[r2SCAN+rVV10 with HSE06 band edges] tetragonal HgI₂(001) with a cubic CdSe(100) overlayer: valence offset (film less substrate) = 0.991 eV, conduction offset (film less substrate) = 0.612 eV
[revTPSS] Sr (space group Fm-3m): elastic constant C33 = 14.4 GPa, elastic constant C44 = 11.9 GPa, elastic constant C66 = 11.9 GPa [measured: C44 9.9 GPa (from measured phonon spectra)]